First-principles data

PdCs<sub>2</sub>H<sub>4</sub> in #136 was studied in r²SCAN+rVV10, where its average volume per atom equals 23.6 Å^3/atom. cobalt arsenide sulfide in #14 was studied in GGA-PBE, where its average volume per atom equals 14.9 Å^3/atom. When CoAsS (Pca21) is measured, the volume is 14.49 Å³/atom (diffraction). SnBaS<sub>3</sub> in #74 was studied in r²SCAN, where its average volume per atom equals 25.5 Å^3/atom. tantalum dihydride in #186 was studied in r²SCAN, where its average volume per atom equals 7.7 Å^3/atom.